Calculated properties

Holes in InAlO3 [R-3] was studied in r2SCAN with spin–orbit coupling, where its Seebeck coefficient at 300 K (doping 1e+18 per cm³) equals 758 μV/K, its Seebeck coefficient at 300 K (doping 1e+19 per cm³) equals 560 μV/K, its Seebeck coefficient at 300 K (doping 1e+20 per cm³) equals 363 μV/K and its Seebeck coefficient at 300 K (doping 1e+21 per cm³) equals 173 μV/K.
Within r2SCAN meta-GGA, Cu$_2$Au$_3$Al [Cmmm, orthorhombic] is found to have a field gradient Vzz (Al) of -0.19 ×10²¹ V/m², a field gradient's asymmetry (Al) of 0.74, a quadrupole coupling size (Al) of 0.666 MHz and a highest NQR line (Al) of 0.184 MHz.
Within r2SCAN meta-GGA, SrRuF6 [P-1, triclinic] is found to have an elastic constant (C44) of 29.9 GPa, an elastic constant (C55) of 33.9 GPa, an elastic constant (C66) of 25.0 GPa, an elastic constant (C14) of 3.6 GPa, an elastic constant (C15) of 2.9 GPa and an elastic constant (C16) of 0.7 GPa.
Within r2SCAN meta-GGA, 119Sn Mössbauer spectroscopy of Zr$_3$Sn [Cmcm, orthorhombic] is found to have an isomer shift against CaSnO3 or SnO2 (Sn) of 1.55 mm/s, a quadrupole splitting (Sn) of 0.20 mm/s, a field gradient Vzz (Sn) of -2.26 ×10²¹ V/m² and a field gradient's asymmetry (Sn) of 0.58.
Within r2SCAN meta-GGA, LuPt2Si2 [I4/mmm] is found to have a magnetic moment of 0.00 μB/atom.
BaMg$_2$P$_2$ [P-3m1, trigonal] was studied in TPSS, where its calculated band gap equals 1.19 eV.
Within r2SCAN and r2SCAN+rVV10, Ba$_5$Bi$_2$O$_2$ [P4/mmm, tetragonal] is found to have an electronic permittivity of 8.39, an ionic permittivity of 23.5, a refractive index of 2.90, a birefringence of 0.238, a reflectance below the gap of 0.237 and an electronic polarisability of 51.8 Å³ per formula unit.
Electrons in LuBi2O4Cl [P4/mmm] was studied in r2SCAN with spin–orbit coupling, where its Seebeck coefficient at 300 K (doping 1e+18 per cm³) equals -347 μV/K, its Seebeck coefficient at 300 K (doping 1e+19 per cm³) equals -163 μV/K and its Seebeck coefficient at 300 K (doping 1e+20 per cm³) equals -47 μV/K.
In the lab, ZnSO4·H2O (C2/c) shows a density of 3.28 g/cm³ (288 K). ZnSO4·H2O [C2/c] was studied in r2SCAN+rVV10, where its density equals 3.44 g/cm³, its energy above competing phases equals -25 meV/atom and its cohesive energy equals 4.10 eV/atom.
Within r2SCAN meta-GGA, SrCdCu$_4$O$_6$ [Pmm2, orthorhombic] (under biaxial strain of +1.2% in the (001) plane) is found to have a lowest optical phonon at the zone centre (negative if imaginary) of 53.07 cm⁻¹.
Ag$_2$ZnSnSe$_2$Te$_2$ [C2, monoclinic] was studied in r2SCAN meta-GGA, where its volume equals 29.1 Å³/atom.
Within TM, GaAl$_6$BN$_8$ [P-4m2, tetragonal] is found to have an electron effective mass of 0.40 m_e.
When unstrained Bi2Te1.5S1.5 (alloy, R-3m) is measured, the band gap is 0.2 eV (ARPES at 10-80 K). ordered Bi$_2$Te$_{1.5}$S$_{1.5}$ [Pmn2$_1$, orthorhombic] ([010]–[100] shear strain: +1.5%) was studied in HSE06+D3(BJ), where its calculated smallest direct gap equals 1.252 eV.
Within HSE06 hybrid DFT, Ra$_2$GdUO$_6$ [Fm-3m, cubic] is found to have a calculated least direct gap of 4.07 eV.
The Ba vacancy in Ba$_5$Ta$_4$O$_{15}$ [P-3m1, trigonal] (under growth conditions most conducive to the defect, on the 1a site at (0, 0, 0)) was studied in r2SCAN with HSE06 band edges, where its formation energy with Fermi level at valence band top (charge +2) equals 3.03 eV, its formation energy with Fermi level at valence band top (charge -1) equals 4.39 eV and its formation energy with Fermi level at valence band top (charge -2) equals 5.38 eV.
SrAu$_5$Ga$_2$ [Immm, orthorhombic] was studied in r2SCAN meta-GGA, where its unscreened plasma energy of free electrons equals 5.35 eV, its least unscreened plasma energy over polarisations equals 4.74 eV, its lowest plasmon equals 11.47 eV, its plasmonic quality −ε1/ε2 at 633 nm equals 0.74, its sunlight absorbed by an opaque piece equals 29 % and its daylight through a 10 nm film equals 27 %.